{"formula": "delafossite YCuO2", "sg": "R-3m", "xc": "DFT-PBEsol", "volume [Å³/atom]": 15.1}
{"formula": "carbon dioxide", "sg": "R3̄c", "case": "at 1 GPa", "xc": "rVV10", "volume [Å³/atom]": 12.9, "experiment": "CO2 (Pa-3) at ambient pressure: volume = 14.82 Å³/atom (150 K, diffraction)"}
{"formula": "AmAgRb₂Br₆", "sg": "C2/m", "xc": "r2SCAN+rVV10", "volume [Å³/atom]": 34.2}
{"formula": "Cu₂Zn₀.₅Fe₀.₅SnS₄", "sg": "I4̄2m", "case": "randomly mixed alloy", "xc": "DFT (r2SCAN)", "volume [Å³/atom]": 19.8}
{"formula": "Pd₂V", "sg": "Immm", "xc": "mBEEF", "volume [Å³/atom]": 13.9, "experiment": "volume = 14.18 Å³/atom (diffraction)"}
{"formula": "GaIn₃P₄", "sg": "Pmm2", "xc": "PET-OMAD-S+D3(BJ) (machine-learned potential)", "volume [Å³/atom]": 23.3}
{"formula": "CrLiSe₂", "sg": "R3̄m", "xc": "HSE03", "volume [Å³/atom]": 18.5}
{"formula": "Al2MoO5", "sg": "P63/mmc", "xc": "DFT (r2SCAN)", "volume [Å³/atom]": 11.6}